Measurements on Zr (β, bcc, Im-3m, 2 atoms per cell, high-temperature phase, stable above 1135 K) yield a conventional cell volume of 47 Å³.
Measurements on NbSi2 (C40, P6222, 9 atoms per cell) yield a conventional cell volume of 131 Å³.
Measurements on MnPtF6 (R-3, hexagonal axes, Z = 3, diffraction) yield a conventional cell volume of 319 Å³.
By experiment, one obtains for CaAuIn2 (Cmcm, 16 atoms per cell, single crystal, single-crystal X-ray diffraction) a conventional cell volume of 373 Å³.
By experiment, one obtains for CeMn2Si2 (ThCr2Si2-type tetragonal, I4/mmm, Z = 2, 4 K, neutron powder diffraction) a conventional cell volume of 164 Å³.
Measurements on ErRhIn5 (P4/mmm, 7 atoms per cell, single crystal, single-crystal X-ray diffraction) yield a conventional cell volume of 155 Å³.
Measurements on MgSiO3 (P21/c, 40 atoms per cell, diffraction) yield a conventional cell volume of 415 Å³.
By experiment, one obtains for Ba2PBr (anti-α-NaFeO2 type, R-3m, hexagonal axes, 12 atoms per cell) a conventional cell volume of 442 Å³.
Measurements on KBS2 (R-3c, hexagonal axes, 72 atoms per cell, diffraction) yield a conventional cell volume of 1760 Å³.
By experiment, one obtains for RbAgO (I4/mmm, Z = 8, diffraction) a conventional cell volume of 570 Å³.
By experiment, one obtains for Mo5Si3 (D8m, I4/mcm, 32 atoms per cell) a conventional cell volume of 456 Å³.
By experiment, one obtains for CuCrS2 (trigonal layered R3m, R3m, hexagonal axes, 12 atoms per cell, ceramic, 300 K, powder XRD) a conventional cell volume of 194 Å³.
Measurements on YAl3(BO3)4 (huntite, R32, hexagonal axes, 60 atoms per cell) yield a conventional cell volume of 540 Å³.
By experiment, one obtains for BaAlF5 (P212121, 28 atoms per cell, diffraction) a conventional cell volume of 379 Å³.
Measurements on Ba2InTaO6 (Fm-3m, Z = 4) yield a conventional cell volume of 568 Å³.
By experiment, one obtains for YbV4O8 (P21/c, Z = 4, 250 K, diffraction) a conventional cell volume of 555 Å³.
By experiment, one obtains for Cs4PbBr6 (trigonal zero-dimensional halide, R-3c, hexagonal axes, 66 atoms per cell, powder, 298 K, hexagonal setting, synchrotron XRD) a conventional cell volume of 2820 Å³.
Measurements on LuB12 (Fm-3m, 52 atoms per cell) yield a conventional cell volume of 416 Å³.
Measurements on TiP3O9 (Cc, Z = 12, 298 K, diffraction) yield a conventional cell volume of 1960 Å³.
Measurements on TiTe2 (P-3m1, Z = 1, diffraction structure refinement) yield a conventional cell volume of 80 Å³.
Measurements on Fe2GeO4 (spinel, Fd-3m, 56 atoms per cell, X-ray powder diffraction) yield a conventional cell volume of 594 Å³.
Measurements on (NH4)H2PO4 (KH2PO4 type, I-42d, 48 atoms per cell) yield a conventional cell volume of 423 Å³.
Measurements on NiI2 (C19, R-3m, hexagonal axes, 9 atoms per cell) yield a conventional cell volume of 260 Å³.
Measurements on YInAu (P-62m, Z = 3, diffraction) yield a conventional cell volume of 200 Å³.